Calculated properties

Q: What does r2SCAN+rVV10 shifted to the HSE06 gap give for Ba3CaP2Cl2 (Cm)?
A: The static refractive index n(0) is 2.31, the high-frequency relative permittivity is 5.32, the index of refraction n for 589 nm light is 2.73, the double refraction at long wavelengths is 0.027, the refractive-index anisotropy at 589 nm is 0.133 and the photon energy at which the direct absorption coefficient reaches 1 μm⁻¹ is 1.97 eV.

Task: estimate the r2SCAN result for Ti3CoZn (P21/m).
Answer: closest Ti–Co contact distance 2.40 Å and closest Ti–Zn contact distance 2.69 Å

Q: What does r2SCAN give for intermetallic Y₂Ru₃Ga (R3̄m, #166)?
A: The magnetization is 0.22 T and the spin polarization at the Fermi level is 15 %.

Q: What does r2SCAN with HSE06 band edges give for a V_{B} center in Li₄Ca(BO₃)₂ (Pnnm, #58)?
A: The zero-phonon line for hole capture in charge state -2 is 3.50 eV, the E_rel (h⁺ capture at q = -2) is 2.41 eV, the average phonon energy ⟨ħω⟩ for hole trapping at a defect of charge -2 is 22 meV, the Huang–Rhys factor (lower bound) for hole capture in the -2 charge state is 109.0, the ΔEb (classical, nonradiative hole capture, q = -2) is 0.12 eV and the vertical emission energy for radiative hole capture by the -2 state is 1.09 eV.

Q: What does r2SCAN give for LaFe₁₂B₆ (lanthanum iron boride) (R3̄m, #166)?
A: The DOS at the Fermi level is 0.61 per eV per atom.

Q: What does r2SCAN+rVV10 give for CsLiTe2 (I-42d)?
A: The average QTAIM atomic volume of Cs is 42.7 Å³, the average QTAIM atomic volume of Li is 4.2 Å³ and the average QTAIM atomic volume of Te is 54.1 Å³.

Task: estimate the LDA result for TiMoSSe₃ (P3m1, #156).
Answer: enthalpy of formation -0.95 eV atom⁻¹

Q: What does r2SCAN give for intermetallic ScCoCuIn (F4̄3m, #216)?
A: The per-atom electron population of the occupied Sc(3d) states is 2.0, the barycentre of the filled part of the Sc 3d band referenced to the Fermi energy is -2.01 eV, the per-atom electron population of the occupied Co(3d) states is 7.8, the barycentre of the filled part of the Co 3d band referenced to the Fermi energy is -2.28 eV, the per-atom electron population of the occupied Cu(3d) states is 9.7 and the barycentre of the filled part of the Cu 3d band referenced to the Fermi energy is -3.41 eV.

Task: estimate the HSE06 + SOC result for ThAl₄C₄ (thorium aluminum carbide) (I4/m, #87).
Answer: thermopower S (undoped, a direction, 300 K) -42 uV/K, thermopower S (undoped, a direction, 600 K) 16 uV/K, thermopower S (undoped, a direction, 900 K) 47 uV/K, Seebeck coefficient along c at zero doping and T = 300 K -529 uV/K, Seebeck coefficient along c at zero doping and T = 600 K -352 uV/K and Seebeck coefficient along c at zero doping and T = 900 K -272 uV/K

Q: What does r2SCAN give for FrAl(SO₄)₂ (P3̄, #147)?
A: The electron mass m* in the basal (ab) plane is 0.47 mₑ and the c-axis electron effective mass is 0.58 mₑ.

Task: estimate the r2SCAN result for Na4CdSi2Se6 (C2).
Answer: enthalpy of formation -1.01 eV atom⁻¹

Q: What does r2SCAN+U give for MgZnFe₄O₈ (magnesium zinc iron oxide) (R3m, #160)?
A: The bulk modulus B is 183 GPa.

Task: estimate the r2SCAN+rVV10 shifted to the HSE06 gap result for CsRb2SbCl6 (R3).
Answer: ordinary refractive index at 589 nm 1.79 and refractive index n in the crystallographic c direction at λ = 589 nm 1.77

Q: What does r2SCAN give for Ba₂RuN₃ (barium ruthenium nitride) (Cmce, #64)?
A: The Curie point temperature is 72 K, the mean-field transition temperature TMF is 92 K, the paramagnetic Curie–Weiss temperature is 92 K and the total magnon bandwidth W_mag is 90 meV.

Task: estimate the r2SCAN result for ZnCd₅O₆ (zinc cadmium oxide) (P31m, #157).
Answer: calculated bandgap energy 0.21 eV
Measurements on ZnCd5O6 (alloy, Fm-3m) find an optical gap of 2.88 eV (film, optical absorption).

Q: What does r2SCAN give for V3Fe2 (P4/mmm)?
A: The enthalpy of formation is -0.07 eV atom⁻¹.

Q: What does r2SCAN give for Ba₂RuH₆ (barium ruthenium hydride) (Fm3̄m, #225) (at 300 K)?
A: The constant-volume heat capacity is 1.46 MJ/(m³ K).

Task: estimate the r2SCAN result for TiTaAlC (titanium tantalum aluminum carbide) (P6₃mc, #186).
Answer: optical reflectivity R at 450 nm 43 %, optical reflectivity R at 550 nm 42 %, optical reflectivity R at 633 nm 46 % and optical reflectivity R at 650 nm 48 %

Q: What does r2SCAN give for Sr₃Pd₂P₄ (strontium palladium phosphide) (C2/m, #12)?
A: The ħω_ph at 50% of cumulative ρ(77 K) is 13 meV.

Task: estimate the r2SCAN result for Y₃NpPu₂N₆ (yttrium neptunium plutonium nitride) (C2/m, #12).
Answer: Y 4d PDOS at EF (states/eV/Y atom) 0.077, Np 6d PDOS at EF (states/eV/Np atom) 0.15, Np 5f PDOS at EF (states/eV/Np atom) 0.14, Pu 6d PDOS at EF (states/eV/Pu atom) 0.066, Pu 5f PDOS at EF (states/eV/Pu atom) 0.82 and N 2p PDOS at EF (states/eV/N atom) 0.015

Task: estimate the r2SCAN result for Zn₂(SeO₄)(TeO₃) (P2₁, #4).
Answer: hole effective mass at 4° from [101] 6.3 mₑ, b-axis hole effective mass 9.0 mₑ and hole effective mass at 23° from [101̄] 15 mₑ

Q: What does r2SCAN+rVV10 shifted to the HSE06 gap give for CsTl₃Cl₄ (cesium thallium chloride) (Cmmm, #65)?
A: The static refractive index n(0) is 1.94, the high-frequency relative permittivity is 3.75, the index of refraction n for 589 nm light is 2.00, the double refraction at long wavelengths is 0.004, the refractive-index anisotropy at 589 nm is 0.005 and the constringence is 20.

Task: estimate the r2SCAN result for SrGa2Ge2 (P-3m1).
Answer: average QTAIM atomic volume of Sr 19.8 Å³, average QTAIM atomic volume of Ga 19.3 Å³ and average QTAIM atomic volume of Ge 28.8 Å³

Task: estimate the r2SCAN result for Sr₃BiGaO₆ (strontium bismuth gallium oxide) (P2₁/c, #14).
Answer: average QTAIM atomic volume of Sr 16.7 Å³, average QTAIM atomic volume of Bi 22.6 Å³, average QTAIM atomic volume of Ga 7.1 Å³ and average QTAIM atomic volume of O 14.9 Å³